r2SCAN+rVV10 predicts that trigonal Mn$_3$Cr$_2$S$_6$ in P$\bar{3}$1m, trigonal has a formation energy of -1.0 eV/atom.

DFT (PBE) gives rhombohedral DyPtAuIn in R$\bar{3}$m, rhombohedral a formation energy of -0.8 eV/atom.

r2SCAN+rVV10 predicts that tetragonal Rb$_2$GaBrF$_4$ in P4/mmm, tetragonal has a formation energy of -2.8 eV/atom.

r2SCAN+rVV10 predicts that Mg2B2O5 in P-1 has a formation energy of -2.9 eV/atom.

r2SCAN meta-GGA gives tetragonal TiAl$_2$ in I4/mmm, tetragonal a formation energy of -0.3 eV/atom.

r2SCAN+rVV10 gives orthorhombic TlNbOF$_4$ in Pmna, orthorhombic a formation energy of -3.0 eV/atom.

r2SCAN meta-GGA predicts that KCo4Be2As2 in P4/mmm has a formation energy of -0.2 eV/atom.

r2SCAN+U predicts that rhombohedral KCuNiF$_6$ in R$\bar{3}$m, rhombohedral has a formation energy of -2.2 eV/atom.

r2SCAN meta-GGA predicts that orthorhombic Mo$_3$MnCo$_2$B$_4$ in Pmm2, orthorhombic has a formation energy of -0.4 eV/atom.

rev-vdW-DF2 gives 2H-WSeS in P6$_3$mc, hexagonal a formation energy of -0.7 eV/atom.

PW91 gives ZnSe in Fm-3m a formation energy of -0.4 eV/atom. Experimentally, ZnSe (F-43m) has a formation enthalpy of -163 kJ/mol (298 K).

HSE06 hybrid DFT predicts that K2MnO2 in Ibam has a formation energy of -1.5 eV/atom.

rev-vdW-DF2 gives Sb2TeSe2 in R3m a formation energy of -0.2 eV/atom.

r2SCAN+U+rVV10 gives orthorhombic Mn$_{12}$F$_{23}$ in Cmmm, orthorhombic a formation energy of -2.9 eV/atom.

r2SCAN+rVV10 gives tetragonal SrMoO$_4$ in P4/nbm, tetragonal a formation energy of -2.8 eV/atom. Experiment gives SrMoO4 (tetragonal, I41/a) a formation enthalpy of -1559 kJ/mol.

DFT (PBEsol) gives rhombohedral BaSrLaRuO$_6$ in R3, rhombohedral a formation energy of -2.5 eV/atom.

DFT (PBE) predicts that hexagonal LaMgAs in P6$_3$/mmc, hexagonal has a formation energy of -0.8 eV/atom.

DFT (PBEsol) gives tetragonal ZrTi$_2$C$_3$ in I4/mmm, tetragonal a formation energy of -0.8 eV/atom.

r2SCAN meta-GGA gives trigonal MnPdAs$_2$ in P$\bar{3}$m1, trigonal a formation energy of -0.4 eV/atom.

r2SCAN meta-GGA gives orthorhombic Li$_7$Rh$_6$IrB$_4$ in Cmmm, orthorhombic a formation energy of -0.4 eV/atom.

DFT (PBE) gives cubic MgPt in Pm$\bar{3}$m, cubic a formation energy of -0.8 eV/atom. In experiments on MgPt (P213), the formation enthalpy is -157 kJ/mol (at 298 K, by solution calorimetry).

DFT (PBE) gives rhombohedral Sc$_2$Co$_3$Sb$_2$ in R3m, rhombohedral a formation energy of -0.5 eV/atom.

DFT (PBEsol) predicts that tetragonal CoPtAgAl$_3$ in P4mm, tetragonal has a formation energy of -0.5 eV/atom.

DFT-LDA predicts that TiB in Pnma (remark: doubtful: it includes the strain energy of another functional's geometry) has a formation energy of -0.9 eV/atom. Experiment gives it a formation enthalpy of -160 kJ/mol, or -0.829 eV/atom (298 K).

r2SCAN+D4 predicts that orthorhombic LuSCl in Pbcn, orthorhombic has a formation energy of -2.5 eV/atom.

r2SCAN+rVV10 predicts that ZnBeS2 in Pmc21 (no spin) has a formation energy of -1.1 eV/atom.

SevenNet-l3i5 (machine-learned potential) predicts that cubic ZrGa$_2$Al in Fm$\bar{3}$m, cubic has a formation energy of -0.2 eV/atom.

r2SCAN+rVV10 predicts that monoclinic BaSnS$_2$ in Cc, monoclinic has a formation energy of -1.5 eV/atom.

r2SCAN meta-GGA gives cubic Hg$_3$Ga in Pm$\bar{3}$m, cubic a formation energy of 0.1 eV/atom.

r2SCAN meta-GGA gives tetragonal LaNi$_2$P$_2$ in I4/mmm, tetragonal a formation energy of -1.1 eV/atom.

DFT (PBE) gives trigonal LiMgCo$_2$P$_2$ in P$\bar{3}$m1, trigonal a formation energy of -0.5 eV/atom.

r2SCAN+D4 predicts that monoclinic P$_2$O$_2$F$_4$ in Cm, monoclinic has a formation energy of -2.4 eV/atom.